PBEsol run on Ba2CuAu in R3m finished: lowest q = 0 optical phonon frequency ν_opt (minus sign if imaginary) = 48.89 cm^-1, phonon-limited basal-plane resistivity at 300 K = 28.04 μΩ cm, phonon contribution to the c-axis resistivity at 300 K = 33.15 μΩ cm, e-ph coupling constant = 0.183, electron MFP at 300 K = 13.75 nm
r2SCAN run on trigonal Rh3SnZn2 in P-3m1 finished: plasma frequency along the a axis = 4.9 eV, plasma frequency ωp along c = 4.0 eV
r2SCAN run on crystalline IrRu on amorphous ZrO2 with 4.5 O/nm² between them (remark: a learned potential made the glass) finished: vacuum work function of the electrode cleaved from the insulator = 5.985 eV, unrelaxed W_sep = 1.675 J m-2
r²SCAN+rVV10 run on tetragonal AsBr2Cl4NaRb2 in I4/mmm, on the lattice of Cs2NaAsBr2Cl4 finished: computed direct band gap = 3.304 eV
r2SCAN run on orthorhombic GaPt4Sc2Sn in Amm2 finished: Sc 3d electron count per atom (filled states) = 1.8, occupied Sc 3d band center relative to the Fermi level = -2.70 eV, Pt 5d electron count per atom (filled states) = 9.0, occupied Pt 5d band center relative to the Fermi level = -3.52 eV, Ga 4s electron count per atom (filled states) = 1.3, occupied Ga 4s band center relative to the Fermi level = -6.85 eV
r²SCAN + spin-orbit coupling run on Tb2Ti2O7 in Fd-3m, holes finished: maximum S²σ/τ at 300 K = 36 ×10¹⁰ W/(m K² s), maximum S²σ/τ at 600 K = 54 ×10¹⁰ W/(m K² s), maximum S²σ/τ at 900 K = 53 ×10¹⁰ W/(m K² s)
r²SCAN with HSE06 band edges run on Li deposited on GaSb(100) (remark: this method failed a lab check: a barrier's change between two contacts on one III–V crystal; this method failed a lab check: a barrier's change between two nitrides or other such compounds on Si or Ge) finished: barrier height ΦBn = 0.338 eV, barrier height ΦBp = 0.199 eV
r2SCAN run on orthorhombic Cr6Ir5Ru in Immm finished: plasma frequency = 4.48 eV, RMS Fermi velocity = 2.81 ×10⁵ m/s, ρ0λ product = 7.88 ×10⁻¹⁶ Ω m², lowest Drude plasma frequency = 4.13 eV, ħω_p (max) = 4.84 eV, resistivity scaling figure of merit ρλ for the best axis = 6.84 ×10⁻¹⁶ Ω m²
r2SCAN run on orthorhombic P3Zn in Pmmn finished: N_3d(EF) of Zn in states/(eV·Zn atom) = 0.001, N_3p(EF) of P in states/(eV·P atom) = 0.067
r2SCAN run on tetragonal Ca2O4Ru in I4/mmm finished: m(Ru) = 1.08 μ_B [measured: Ca2O4Ru (S-Pbca (insulating)): ordered moment = 1.3 μB (for Ru, neutron powder diffraction)]
HSE06 run on Cu2BeSnSe4 in I-4, Cu vacancy, site 2a at 0 0 0 finished: E(0/-1) - E_VBM = 0.06 eV, E_CBM - E(0/-1) = 1.14 eV
r2SCAN run on monoclinic AsSnTe3 in P21/m finished: reflectivity R(λ = 589 nm) = 54.13 %, index of refraction n for 589 nm light = 4.199, k (589 nm) = 3.096, index of refraction n for 193 nm light = 0.896, k (193 nm) = 1.947